First-principles data

lithium monoboride (space group #194)
functional: DFT (r2SCAN)
remark: doubtful
average band velocity magnitude at E_F: 5.269 10⁵ m/s

Cs₈CmO₆ (space group #2)
functional: r2SCAN+rVV10
ΔH_f: -1.59 eV/atom

Ba2Pd5Sn4 (space group Fmmm)
functional: DFT (r2SCAN)
bandwidth of hyperbolic dispersion: 0.00 eV
average interband contribution to Im(ε) in the 800–2500 nm range: 29

Ca4SmO(BO3)3 (space group Cm)
functional: DFT (r2SCAN)
remark: signs depend on the cell's orientation
piezoelectric polarisation per unit strain, e11: 0.30 C/m2
piezoelectric polarisation per unit strain, e12: 0.46 C/m2
piezoelectric polarisation per unit strain, e13: -0.16 C/m2
piezoelectric polarisation per unit strain, e15: 0.28 C/m2
piezoelectric polarisation per unit strain, e24: 0.44 C/m2
piezoelectric polarisation per unit strain, e26: 0.85 C/m2

Rb2LiCrCl6 (space group P-3m1)
functional: r2SCAN+U+rVV10
absolute value of eQV_zz/h at the lithium nucleus: 0.042 MHz
highest Li NQR frequency: 0.021 MHz
principal EFG component V_zz at the Cr site: -0.067 ×10²¹ V/m²
asymmetry parameter of the electric field gradient at Cr: 0.02
absolute value of eQV_zz/h at the chromium nucleus: 0.243 MHz
highest Cr NQR frequency: 0.122 MHz

orthorhombic potassium sulfocyanate
functional: DFT (r2SCAN)
volume per atom: 20.9 Å³/atom
expt.: volume = 20.93 Å³/atom (diffraction)

CrMoF6 (space group R-3)
functional: r2SCAN+U
ab-plane effective electron mass: 2.0 mₑ
c-axis electron effective mass: 1.8 mₑ

CrTi₆O₁₂ (space group #2)
functional: r2SCAN+U
average volume of chromium atoms by Bader partitioning: 7.8 Å3
average volume of titanium atoms by Bader partitioning: 7.5 Å3
average volume of oxygen atoms by Bader partitioning: 11.6 Å3

AlGePo (space group #166)
functional: hybrid DFT (HSE06)
calculated energy gap: 0.75 eV

Fr₂PdS₂ (space group #71)
functional: r2SCAN+rVV10
electron m* (∥ b): 1.2 mₑ
electron m* (∥ a): 1.5 mₑ
c-axis electron effective mass: 4.0 mₑ

ZnAlAsSe (space group #160), Pt substitutional on Al (Pt(Al))
functional: r2SCAN, against HSE06's band edges
donor energy level below the bottom of the conduction band: 1.68 eV
acceptor level above the VBM: 1.34 eV
deepest defect level measured from the nearest band edge: 1.08 eV

Ac2MgIn (space group Fm-3m)
functional: DFT-PBEsol
D_calc: 7.47 g/cm3
decomposition energy (negative if stable): 29 meV per atom
Fermi-level density of states: 0.93 per eV per atom

Mg₂GeO₄(110)/BAs(110) heterointerface
functional: r2SCAN+rVV10 with HSE06 band edges
VBO (Mg₂GeO₄ − BAs): -2.32 eV
CBO (Mg₂GeO₄ − BAs): 1.17 eV

GaAlNBi (space group #31)
functional: r2SCAN+rVV10
length of lattice vector a: 3.196 Å
length of lattice vector b: 9.443 Å
c-axis lattice parameter: 5.261 Å
D_calc: 6.687 g/cm3
average nearest-neighbor distance: 2.129 Å

amorphous Al-doped SnO₂ (21 cation % Al)
functional: r2SCAN with HSE06's shift
remark: a learned potential made the glass
calculated E_g (Tauc): 2.493 eV
refractive index (633 nm): 1.995

PdRhTeO6 (space group P-31c)
functional: DFT (r2SCAN)
bulk modulus K: 153 GPa